Computed values

| formula | space group | system | functional | result | experiment |
|---|---|---|---|---|---|
| La2OsAgC | P4/mmm, no. 123 | 189Os Mössbauer spectrum | r²SCAN | δ(Os) relative to the ¹⁸⁹Ir source -1.23 mm/s | - |
| MgGa8Al2 | P-1, no. 2 | - | r²SCAN | reflectance at 450 nm 90 %; reflectance at 550 nm 90 %; reflectance at 633 nm 89 %; reflectance at 650 nm 89 % | - |
| scheelite-type SrZnF4 | - | +1% isotropic strain within the (100) plane | CHGNet 0.3.0 (machine-learned potential) | volume per atom 15.1 Å³ per atom | unstrained SrZnF4 (I41/a): volume 14.42 Å³/atom (diffraction) |
| TlHCl2 | I4/mcm | - | r2SCAN+rVV10 | dNN(H–Cl) 1.55 Å; dNN(Tl–Cl) 3.27 Å | - |